Reported measurements

composition	unit cell volume (experimental) [Å³]
Cu2AlHf (L2_1 (Heusler), Fm-3m, 16 atoms per cell)	235.1
ScCo3B2 (P6/mmm, 6 atoms per cell, diffraction)	61.41
CuH5C5N4 (Pca21, 60 atoms per cell, 298 K, diffraction)	650.4
C10H14B2Cl4N2O4Pd (P-1, Z = 1, 100 K, diffraction)	422.4
Cs3GaAs2 (P21/c, Z = 8, diffraction)	1935
Na2TiGeO5 (P4/nmm, 18 atoms per cell, diffraction)	247.4
KLaO2 (R-3m, hexagonal axes, Z = 3, diffraction)	221.8
LiZn (B32, Fd-3m, Z = 8)	242.3
CsHgF3 (Pm-3m, Z = 1)	95.44
Al2SiO5 (P-1, Z = 4, diffraction)	294.2
NiZr2 (CuAl2 (C16) type, I4/mcm, 12 atoms per cell, 298 K)	221.4
LaAlO3 (trigonal perovskite, R-3c, hexagonal axes, Z = 6, single crystal)	326.8